Bromine has an atomic electron affinity of 3.36 eV.

What is the atomic electron affinity of krypton? It is zero or negative, since the atom doesn't bind an extra electron.

The element rubidium has an atomic electron affinity of 0.49 eV.

Strontium has an atomic electron affinity of 0.052 eV.

The atomic electron affinity of the yttrium atom is 0.31 eV.

In the gas phase, zirconium has an atomic electron affinity of 0.43 eV as a free atom.

What is the atomic electron affinity of niobium? It is 0.92 eV.

For molybdenum, the atomic electron affinity is 0.75 eV.

The measured atomic electron affinity of ruthenium is 1.05 eV.

What is the atomic electron affinity of rhodium? It is 1.14 eV.